First-principles data

Ir2CoNiAl4 (P4mm) | GGA-PBEsol (remark: without LO-TO splitting) | top zone-centre optical mode 449 1/cm
trigonal Au3 Rh2 Zn4 (11-20) surface (P-3m1), film thickness 8.6 Å | vdW-DF3-opt1 (remark: doubtful: it includes the strain energy of another functional's geometry) | surface energy γ 1.49 J m⁻²
SrS3 (P-421m), P on S's site, site 2c at 0 0.5 0.19 | HSE | (+/0) charge transition level above the VBM 0.61 eV | donor ionization energy (+/0) 1.97 eV | acceptor ionization energy (0/-) 0.99 eV | (0/-) charge transition level below the CBM 1.59 eV
Ac2Sn2O7 (Fd-3m) | r²SCAN | B/G ratio 2.12 | P-wave velocity VP 5.70 km/s | shear wave velocity 3.06 km/s | average speed of sound 3.42 km/s | ΘD 414 K | minimum lattice thermal conductivity 1.1 W/(m K)
orthorhombic Al3 Ca1 Pd3 Y2 (Amm2) | r²SCAN | hyperbolic window width 0.00 eV | interband ε2 averaged over 800–2500 nm 34
orthorhombic strontium thioaluminate (Fddd), Si(Al) defect, 32h site at (0.12, 0.26, 0.75) | r2SCAN with HSE06 band edges (remark: further charges may be stable) | (+/-) charge transition level above the VBM 3.53 eV | (+/-) charge transition level below the CBM 1.28 eV | (-/3-) charge transition level above the VBM 4.75 eV | (-/3-) charge transition level below the CBM 0.06 eV
orthorhombic Al1 Cu2 Ga1 O4 (Pnnm) | GGA-PBEsol | Hill shear modulus 71.89 GPa | aggregate Young's modulus Y (VRH) 189.6 GPa | Voigt-Reuss-Hill Poisson ratio ν_VRH 0.319 | polycrystalline longitudinal elastic wave velocity vl 6.864 km/s | isotropic aggregate VS 3.538 km/s
tetragonal At2 Cl2 Cs2 Sn1 (I4/mmm) | r²SCAN | effective mass of electrons 0.29 m_0
monoclinic Ga1 La8 Zn2 (C2/m) | r²SCAN | 400–700 nm absorption cross section per volume of a sphere in water in the small-particle limit 15 μm²/μm³ | 700–1350 nm absorption cross section per volume of a sphere in water in the small-particle limit 3.8 μm²/μm³
TlSb3S5 (P21/c) | r2SCAN+rVV10 | average volume per atom 25.8 Å³/atom; vs lab value: volume 25.59 Å³/atom (diffraction)
trigonal Al1 Co2 Si2 (P-3m1), T = 600 K | r²SCAN | median mean free path Λ of thermal energy carriers 17 nm | median heat-carrier speed 4.2 km/s | median phonon scattering time for heat-carrying modes 3.5 ps
hexagonal Al3 Ga2 Ni1 Sc3 (P-62m) | r²SCAN | average volume per atom 17.0 Å³/atom
triclinic PtC2N2H8Cl2 (P-1) | r2SCAN+rVV10 | average QTAIM atomic volume of N 11.1 Å³ | average QTAIM atomic volume of H 4.5 Å³ | average QTAIM atomic volume of Pt 19.1 Å³ | average QTAIM atomic volume of C 8.0 Å³ | average QTAIM atomic volume of Cl 27.9 Å³
half-Heusler TaRuSb (110) surface, terminated by TaRuSb over TaRuSb | r²SCAN | displacement of surface tantalum atoms away from the middle of the slab -0.17 Å | displacement of surface ruthenium atoms away from the middle of the slab -0.14 Å | displacement of surface antimony atoms away from the middle of the slab 0.23 Å
orthorhombic Bi1 Ca8 In2 (Immm) | r²SCAN | electron occupation of the 5s subshell per indium atom 1.6 | centroid of the occupied In 5s PDOS (EF = 0) -5.49 eV | electron occupation of the 5p subshell per indium atom 3.9 | centroid of the occupied In 5p PDOS (EF = 0) -1.45 eV | electron occupation of the 6s subshell per bismuth atom 1.8 | centroid of the occupied Bi 6s PDOS (EF = 0) -11.46 eV
tetragonal Fe3 Rh1 (P4/mmm) | r²SCAN | (ρλ)_max (worst transport axis) 15.5 ×10⁻¹⁶ Ω m² | transport spin polarisation 58 %
monoclinic hafnium triselenide (P2_1/m), Se(3d5/2) photoemission peak | HSE | binding energy with respect to the top of the valence band 53.07 eV
P4132 Nb3Al2C(100) on Cmcm CrB(010) | r2SCAN+rVV10 | separation work 4.41 J m⁻² | minimum interfacial distance 1.99 Å | contact potential difference Φ(film) − Φ(substrate) -0.21 eV
monoclinic Ag7 F48 Fe1 Sr1 V7 (C2/m) | r²SCAN | average volume per atom 14.9 Å³/atom
BaW2TeO9 (P21) | r²SCAN (remark: without LO-TO splitting) | top zone-centre optical mode 951 1/cm
orthorhombic Ge1 Ti2 Zn5 (Pbam) | r²SCAN | interband ε2 at 0.5 eV 46 | interband ε2 at 0.75 eV 32 | interband ε2 at 1 eV 27 | interband ε2 at 1.25 eV 19 | interband ε2 at 1.5 eV 18 | interband ε2 at 2 eV 19
alpha-AgSbS2 (C2/c), S vacancy, site 8f at 0.14 0.15 0.7, in the growth that favours it most | r2SCAN with HSE06 band edges (remark: further charges may be stable) | energy of formation for net charge +2 with the electron chemical potential at the VBM -0.52 eV | energy of formation for net charge +1 with the electron chemical potential at the VBM 0.40 eV | energy of formation for net charge 0 with the electron chemical potential at the VBM 0.91 eV
hexagonal Ga1 Ge5 Mn6 Sc1 (P-6m2), j: 0.68, double counting: fixed, bands: pbesol, kelvin: 600 | PBEsol+DMFT at 600 K with J = 0.68 eV and a fixed double counting | smaller of the magnetic-ion shares of the valence and conduction band edge states in DMFT, taken as 0 when no gap exists or a wide band sets it 0.00 %
Ta5VPt2 (P-4m2) | r²SCAN | density of states at the Fermi level with spin-orbit coupling 0.83 per eV per atom | cohesive energy with SOC 7.03 eV/atom